{"formula": "NiAl2S4", "sg": "P-3m1", "xc": "r²SCAN", "density [g/cm³]": 2.87, "cohesive energy [eV/atom]": 4.41}
{"formula": "KTa(BO3)2", "sg": "R-3m", "xc": "r²SCAN", "magnetic moment [μB/atom]": 0.00}
{"formula": "ordered W0.5Mo0.5O2", "sg": "Cm", "case": "ultrathin sheet, 2L", "xc": "PET-OMat-S+D3(BJ) (machine-learned potential)", "cleavage energy [J/m2]": 0.41}
{"formula": "K2PtF4", "sg": "P4/mmm", "xc": "r2SCAN+rVV10", "volume [Å³/atom]": 17.6}
{"formula": "cobalt aluminide", "sg": "R-3m", "xc": "GGA-PBEsol", "bulk modulus [GPa]": 195, "experimental value": "CoAl (CsCl type, Pm-3m): bulk modulus = 162 GPa"}
{"formula": "Mg3WN4", "sg": "Cmcm", "xc": "HSE", "theoretical least direct gap [eV]": 4.22}
{"formula": "post-perovskite sodium magnesium fluoride", "xc": "r2SCAN, of the electrons alone, at long wavelengths", "refractive index": 1.390, "birefringence": 0.009, "experimental value": "NaMgF3 (Pnma): refractive index = 1.364 (at 589 nm, 298 K, mean refractive index in sodium light); NaMgF3 (neighborite, Pnma): size of the birefringence = 0.003 (at 589 nm)"}
{"formula": "cotunnite-type PbBr2", "sg": "Pnma", "xc": "r2SCAN+rVV10", "formation energy [eV/atom]": -1.05, "experimental value": "formation enthalpy = -278.7 kJ/mol (orthorhombic, 298 K)"}
{"formula": "Mg3V6C2N6", "sg": "P-31m", "xc": "PBEsol, Reuss's bound at 300 K", "Reuss bulk modulus at 300 K by PBEsol [GPa]": 202.4}
{"formula": "NaLi2P", "sg": "Fm-3m", "xc": "r2SCAN+rVV10", "density [g/cm³]": 1.88, "energy above competing phases [meV/atom]": 21, "cohesive energy [eV/atom]": 2.64}
{"formula": "KLi2Ag3S3", "sg": "P6322", "xc": "r2SCAN+rVV10", "density [g/cm³]": 4.20, "cohesive energy [eV/atom]": 3.30}
{"formula": "ordered Rb0.5Na0.5Br3", "sg": "P2/m", "xc": "r²SCAN", "theoretical Kane energy of the transition across the least direct gap [eV]": 0.47}